Calculated properties

CoRh2Zn (Fm-3m) by r2SCAN meta-GGA -> E_hull 17 meV/atom, E_coh 4.48 eV atom⁻¹, density of states at the Fermi energy 0.80 per eV per atom, γ_band 7.52 mJ/(mol K²), density 10.4 g/cm^3
YPtSi2 (Immm) by r2SCAN meta-GGA -> E_hull 2 meV/atom, E_coh 5.83 eV atom⁻¹, density of states at the Fermi energy 0.22 per eV per atom, γ_band 2.04 mJ/(mol K²), density 7.85 g/cm^3, SOC-corrected formation energy -1.045 eV atom⁻¹
rhombohedral BaTiO3 (R3m) by r2SCAN meta-GGA -> heat capacity Cv at 50 K 15.5 J/(mol K), heat capacity Cv at 100 K 43.5 J/(mol K), heat capacity Cv at 200 K 82.0 J/(mol K), heat capacity Cv at 298 K 100.0 J/(mol K), heat capacity Cv at 600 K 117.5 J/(mol K), heat capacity Cv at 1000 K 122.0 J/(mol K) [observed: BaTiO3 (tetragonal perovskite, P4mm): heat capacity = 101 J/(mol K) (powder, 298 K, dynamic calorimetry)]
CaLaNi2Sb2 (P6_3/mmc) by r2SCAN meta-GGA -> E_hull 45 meV/atom, E_coh 4.25 eV atom⁻¹, density of states at the Fermi energy 0.45 per eV per atom, γ_band 6.30 mJ/(mol K²), density 6.41 g/cm^3, SOC-corrected formation energy -0.846 eV atom⁻¹
Li2TaO3 (Fddd) by r2SCAN meta-GGA -> heat capacity Cv at 50 K 13.2 J/(mol K), heat capacity Cv at 100 K 41.4 J/(mol K), heat capacity Cv at 200 K 89.4 J/(mol K), heat capacity Cv at 298 K 114.6 J/(mol K), heat capacity Cv at 600 K 139.2 J/(mol K), heat capacity Cv at 1000 K 145.8 J/(mol K)
GaAlSn (P2_1/m) by r2SCAN meta-GGA -> E_hull 157 meV/atom, E_coh 3.07 eV atom⁻¹, density of states at the Fermi energy 0.40 per eV per atom, γ_band 2.85 mJ/(mol K²), density 5.66 g/cm^3, SOC-corrected formation energy 0.157 eV atom⁻¹
ZrTa6Sn6 (P6/mmm) by r2SCAN meta-GGA -> E_hull 0.0 meV/atom, E_coh 5.78 eV atom⁻¹, density of states at the Fermi energy 0.39 per eV per atom, γ_band 11.8 mJ/(mol K²), density 11.6 g/cm^3, SOC-corrected formation energy -0.169 eV atom⁻¹
RbTl2TaTe4 (I222) by r2SCAN+rVV10 -> E_hull 94 meV/atom, E_coh 3.46 eV atom⁻¹, density of states at the Fermi energy 0.04 per eV per atom, γ_band 0.72 mJ/(mol K²), density 6.21 g/cm^3, SOC-corrected formation energy -0.453 eV atom⁻¹